ScAgSe2 (space group No. 164); rev-vdW-DF2; volume 22 Å³ per atom
Pb3V2O8Cl2 (space group P2/c); r2SCAN+rVV10; formation energy -1.9 eV per atom
ZrN (zirconium mononitride) (space group No. 194); GGA-PBEsol; density of states within about 0.2 eV of the Fermi level 0.263 states/eV per atom; Drude plasma energy (mean over directions) 5.212 eV; Drude plasma energy (in the basal plane) 3.609 eV; Drude plasma energy (along c) 7.446 eV; resistivity times mean free path, ρλ (mean over directions) 12.52 10⁻¹⁶ Ω m²; resistivity times mean free path, ρλ (in the basal plane) 27.65 10⁻¹⁶ Ω m²; vs observed: ZrN (Fm-3m): plasma energy = 8.08 eV (film, Drude-Lorentz fit to a published dielectric function), plasma energy = 7.35 eV (film, 295 K, Drude-Lorentz fit to published optical spectra)
CaAlTaO5 (space group C2/c); r²SCAN; electronic permittivity by r2SCAN 3.66
ordered K0.5NaLi0.5SO4 (space group No. 143); r²SCAN; electronic permittivity 2.27; lowest optical vibration 94 cm⁻¹; highest vibration at Γ, with the longitudinal shift 1242 cm⁻¹; polar coupling factor 1/ε∞ − 1/ε0 0.274
CdI2-type silicon disulfide; r2SCAN+rVV10, averaged at 300 K; mean hole mass 0.59 mₑ
LiGaSe2 (space group I-42d); LDA; elastic constant C13 38.38 GPa; elastic constant C33 58.88 GPa; elastic constant C44 27.17 GPa; Poisson's ratio (Hill average) 0.320; longitudinal speed of sound in a polycrystal 3.909 km/s; transverse speed of sound in a polycrystal 2.013 km/s
half-Heusler titanium nickel tin, external pressure of 5 GPa; GW (G0W0 from PBE); theoretical band gap 0.7 eV
Na2MnIrO6 (space group No. 12); r2SCAN+U; largest atomic moment 2.57 μB; magnetisation 0.00 T; size of the spin polarisation at Fermi level 0.0 %; lead of parallel spins over the best other order -14 meV per magnetic atom
Ta7Fe4Si2C7 (space group No. 107); r²SCAN (remark: the magnetic order is undecided); largest atomic moment 2.72 μB; magnetisation 0.00 T; size of the spin polarisation at Fermi level 0.0 %; lead of parallel spins over the best other order 0.0 meV per magnetic atom
(001)-oriented Ruddlesden-Popper strontium orthotitanate surface; r²SCAN; surface semilocal ionisation energy 4.08 eV; surface semilocal electron affinity 1.65 eV
KSi2As3 (space group No. 12); r²SCAN; density 3.28 g/cm³; energy above competing phases 38 meV/atom; cohesive energy 3.44 eV/atom
TaNbO5 (space group No. 26); GGA-PBEsol; lowest optical phonon at the zone centre (negative if imaginary) 55.25 cm⁻¹; mean electronic relative permittivity 4.240; long-wavelength refractive index (mean over directions) 2.059
ZrNbBe4 (space group No. 216); r²SCAN; largest atomic moment 0.81 μB; magnetisation 0.00 T; size of the spin polarisation at Fermi level 0.0 %; lead of parallel spins over the best other order -3 meV per magnetic atom
Rb2K2MgP2 (space group R-3m), element: K; r2SCAN+rVV10, harmonic; root-mean-square displacement of K along one axis at 298 K by r2SCAN with dispersion forces 0.203 Å
Lu3Ni2 (space group No. 148); r²SCAN; magnetic moment 0.0 μB per atom
Sc2Ir3AuZn2 (space group No. 123); phonons alone in PBEsol, at 300 K; mean free path of electrons at 300 K 25.6 nm
TaPt2Al (space group No. 123); r²SCAN; elastic constant C13 221.3 GPa; elastic constant C33 272.3 GPa; elastic constant C44 132.7 GPa; Poisson's ratio (Hill average) 0.377; longitudinal speed of sound in a polycrystal 4.400 km/s; transverse speed of sound in a polycrystal 1.953 km/s
Ga5AlN6 (space group No. 8), In_Ga defect (site 2 of 5), on 1 of 20 sublattice sites; HSE06@PBE; theoretical widest gap near the Fermi level 3.085 eV; theoretical gap between filled and empty levels 3.085 eV
rock-salt tantalum monocarbide, -0.5% (001) biaxial strain; r²SCAN; phonon-limited resistivity at 300 K 19 μΩ cm; vs observed: unstrained TaC (fcc, Fm-3m): resistivity = 30 μΩ cm (293 K)
tetragonal dimanganese antimonide; r²SCAN; density 6.81 g/cm³; energy above competing phases -2 meV/atom; cohesive energy 3.17 eV/atom; states at Fermi level 0.53 per eV per atom; vs observed: density = 7 g/cm³
AlMoCl6 (space group No. 162); r2SCAN+rVV10; volume 23 Å³ per atom
Si: the Si(001) surface with 2 Sn and 2 H added, structure 0763d7; PBEsol; energy from the start -1.96 eV
Cs3CuO4 (space group No. 121); r²SCAN; magnetic moment 0.5 μB per atom